Calculated properties

## AgTlSe (Pnma), (010) surface, 9.4 Å film
PBE results
surface electron affinity: 3.55 eV

## rock-salt SrTe (Fm-3m)
GLLB-SC results
effective mass of electrons: 0.36 m₀

## monoclinic Ho2ZnTiO6 (No. 11)
r2SCAN results
remark: 4f levels left out
theoretical electronic band gap: 2.74 eV

## PbS (Cmcm)
HSE06 results
theoretical electronic band gap: 1.61 eV
lab value: PbS (Fm-3m): band gap = 0.4 eV (298 K)

## Lu6FeSb2 (P-62m)
PBEsol results
density: 10.44 g/cc
Fermi-level density of states: 0.89 per eV per atom

## aluminium arsenide, uniaxially strained by -3% along [110]
LDA results
theoretical direct band gap: 1.848 eV
lab value: unstrained AlAs (F-43m): smallest direct gap = 3.13 eV (Γ point)

## rhombohedral Pd3CdPbS2 (No. 166)
r2SCAN results
enthalpy of formation: -0.48 eV per atom

## stannite CZSiS
r2SCAN results
density: 4.05 g/cc
decomposition energy ΔEd (compound minus competing phases): -13 meV atom⁻¹
energy of cohesion: 3.89 eV per atom
lab value: Cu2ZnSiS4 (orthorhombic, Pmn21): density = 3.94 g/cm³

## B2CN2 (R3m)
r2SCAN results
volume: 5.8 Å³ per atom

## Al3CrO6 (R-3c)
r2SCAN+U results
density: 4.31 g/cc
decomposition energy ΔEd (compound minus competing phases): 16 meV atom⁻¹

## tetragonal KTlPb (No. 129)
a learned potential, quasi-harmonic to first order, on a structure that the potential relaxed and DFT didn't results
average linear thermal expansion coefficient at 300 K (machine-learning potential): 29.9 ×10⁻⁶ K⁻¹
MLIP-predicted mode-averaged Gruneisen parameter at T = 300 K: 1.55
(∂P/∂T)_V at 300 K from a machine-learned interatomic potential: 1.84 MPa/K
MLIP-predicted coefficient of thermal expansion αa at 300 K: 29.8 ×10⁻⁶ K⁻¹
linear thermal expansion coefficient along the b axis at 300 K from a machine-learned potential: 29.8 ×10⁻⁶ K⁻¹
MLIP-predicted c-axis CTE at 300 K: 30.2 ×10⁻⁶ K⁻¹

## monoclinic zirconium titanate (No. 12)
SevenNet-l3i5 (machine-learned potential) results
volume: 13.8 Å³ per atom

## tetragonal LuBi2O4Cl (No. 123)
HSE06 results
theoretical lowest direct bandgap: 2.72 eV

## BN (P-6m2), -1.5% biaxial strain in the (0001) plane
rev-vdW-DF2 results
effective mass of electrons: 0.80 m₀

## IrO2 (P42/mnm)
PBE results
volume: 10.8 Å³ per atom
lab value: volume = 10.68 Å³/atom (diffraction)

## tetragonal InAlP2 (No. 115), -3.6% uniaxial deformation along [100], cell otherwise fixed
PBEsol results
theoretical electronic band gap: 1.19 eV
lab value: In0.5Al0.5P (zincblende random alloy, F-43m): smallest direct gap = 2.6 eV (film, low-temperature optical absorption)

## AlBO3 (C2/m)
HSE06 results
theoretical lowest direct bandgap: 8.47 eV

## pyrite-type rhodium ditelluride
PET-OMAD-S (machine-learned potential) results
bulk modulus B: 107 GPa

## hexagonal GdAuSi (No. 194)
PBE results
volume: 21.4 Å³ per atom

## LiSrBi2Br (P4/nmm)
r2SCAN+rVV10 results
transparency bandwidth above the lowest plasmon energy: 0.00 eV
energy width of the hyperbolic regime: 0.00 eV
chroma C*: 4
L* colour parameter: 87
CIE a*: -2
colour coordinate b*: 3

## tetragonal PdAuAl4 (No. 123)
r2SCAN results
transparency bandwidth above the lowest plasmon energy: 0.00 eV
energy width of the hyperbolic regime: 0.00 eV
chroma C*: 57
L* colour parameter: 88
CIE a*: 2
colour coordinate b*: 57

## tetragonal CoCuBe2 (No. 123)
r2SCAN results
enthalpy of formation: -0.20 eV per atom

## CoTaTe2 (P21/c)
r2SCAN+rVV10 results
volume: 22.8 Å³ per atom
lab value: volume = 22.21 Å³/atom (298 K, diffraction)

## tetragonal SmPb2Sn (No. 123)
LDA results
density: 10.73 g/cc
Fermi-level density of states: 0.58 per eV per atom